{"formula": "BiSBr", "case": "sheet, +1.5% biaxial strain in its plane", "xc": "GGA-PBE", "min. optical phonon freq. at Γ (imag. as negative) [cm-1]": -55.62}
{"formula": "HfTi3O8", "sg": "Cm", "case": "-1% biaxial strain in the (100) plane", "xc": "GGA-PBE", "E(ε) − E(0) [meV atom⁻¹]": 2.253, "half-trace of the in-plane stress tensor (compression negative) [GPa]": -2.621}
{"formula": "hexagonal zinc telluride", "sg": "P6₃mc, hexagonal", "case": "uniaxially strained by +1.6% along [0001]", "xc": "HSE", "calculated direct band gap [eV]": 2.203, "measured": "ZnTe (P63mc): band gap = 2.3 eV (nanostructure, micro-photoluminescence of single nanowires at room temperature)"}
{"formula": "ClF3", "sg": "Pnma", "xc": "r2SCAN+rVV10", "lattice energy UL [kJ/mol]": 53.7, "crystal lattice energy with the vdW correction omitted [kJ/mol]": 30.2}
{"formula": "spinel magnesium scandium selenide", "sg": "Fd-3m, cubic", "xc": "r²SCAN", "atomic volume [Å³ per atom]": 24.9}
{"formula": "SnTi₃LaSb₃", "sg": "Fmmm, orthorhombic", "xc": "r²SCAN", "formation energy from the elements [eV per atom]": -0.73}
{"formula": "Ag₂Na₂KCl₅", "sg": "I4/mmm, tetragonal", "xc": "GGA-PBEsol", "ε∞": 3.58, "lowest zone-centre optical mode frequency [cm-1]": 23, "highest Γ-point phonon frequency including LO–TO splitting [cm-1]": 268, "Ag vibrational wavenumber (in phase with its own images) [cm-1]": 48}
{"formula": "Al2AsSb", "sg": "P-4m2", "xc": "PET-OMat-S (machine-learned potential)", "min. optical phonon freq. at Γ (imag. as negative) [cm-1]": 77.27}
{"formula": "BaSO₄ (barium sulphate)", "sg": "I4₁/amd, tetragonal", "xc": "DD-r2SCANH with spin-orbit coupling", "calculated band-gap energy [eV]": 9.65}
{"formula": "Os (osmium)", "sg": "P6₃/mmc, hexagonal", "case": "[0001]–[1-100] shear strain: +2.25%", "xc": "r²SCAN", "near-Fermi-level density of states (DOS, window half-width ≈ 0.2 eV) [states/eV per atom]": 0.577, "mean magnitude of the group velocity on the Fermi surface [10⁵ m/s]": 8.158, "direction-averaged Drude plasma frequency [eV]": 8.624, "product of resistivity and electron mean free path, averaged over directions [10⁻¹⁶ Ω m²]": 5.546, "E(ε) − E(0) [meV atom⁻¹]": 5.967, "σ_shear [GPa]": 6.056}
{"formula": "Cr₉PdRb₂S₁₆", "sg": "P1, triclinic", "xc": "r²SCAN", "calculated band-gap energy [eV]": 0.41}
{"formula": "Ir (iridium)", "case": "[001]–[110] shear strain: +5.4%", "xc": "MEAM (force field)", "E(ε) − E(0) [meV atom⁻¹]": 34.81, "σ_shear [GPa]": 14.60}
{"formula": "L12 In₃Y", "xc": "LDA", "min. optical phonon freq. at Γ (imag. as negative) [cm-1]": 96.79}
{"formula": "zincblende Si₀.₅Ge₀.₅", "case": "-1.5% biaxial (001) strain at constant perpendicular cell length", "xc": "GFN1-xTB (tight binding)", "remark": "doubtful: the gap is so narrow that the bands may be inverted", "effective mass of electrons [m_0]": 0.30}
{"formula": "zircon-type ScPO4", "sg": "I41/amd", "xc": "r2SCAN+D4", "formation energy from the elements [eV per atom]": -3.22}
{"formula": "IrS2", "sg": "P42/mnm", "xc": "LDA", "near-Fermi-level density of states (DOS, window half-width ≈ 0.2 eV) [states/eV per atom]": 0.920}
{"formula": "WC-type molybdenum monocarbide", "case": "uniaxially strained by +1.5% along [11-20]", "xc": "GGA-PBEsol", "atomic volume [Å³ per atom]": 10.2}
{"formula": "Ni₁₃Tb₃B₂", "sg": "P6/mmm, hexagonal", "xc": "GGA-PBE", "theoretical density [g/cc]": 9.01, "ΔE vs. competing phases [meV atom⁻¹]": 3, "Fermi-level density of states [per eV per atom]": 0.72}
{"formula": "ThNi2Si2", "sg": "I4/mmm", "xc": "GGA-PBEsol", "atomic volume [Å³ per atom]": 15.5, "measured": "volume = 15.87 Å³/atom (diffraction)"}
{"formula": "InTi₂Ge", "sg": "P6₃/mmc, hexagonal", "xc": "GGA-PBEsol", "remark": "without LO-TO splitting", "highest-frequency Γ mode without LO–TO splitting [cm-1]": 311}
{"formula": "A15 AuV₃", "xc": "r²SCAN", "shear modulus μ [GPa]": 81}
{"formula": "PbAuHo", "sg": "F-43m, cubic", "xc": "r²SCAN", "theoretical density [g/cc]": 12.25, "ΔE vs. competing phases [meV atom⁻¹]": -84, "Fermi-level density of states [per eV per atom]": 0.04}
{"formula": "HfLi₂Rb₂Se₄", "sg": "C222, orthorhombic", "xc": "r²SCAN", "atomic volume [Å³ per atom]": 30.0}
{"formula": "α-MoB2", "sg": "P6/mmm", "xc": "r²SCAN", "Debye temperature derived from elastic moduli [K]": 768.2, "measured": "MoB2 (phase not stated): Debye temperature = 534 K (calorimetric, low temperature, acoustic modes only convention, low-temperature heat capacity)"}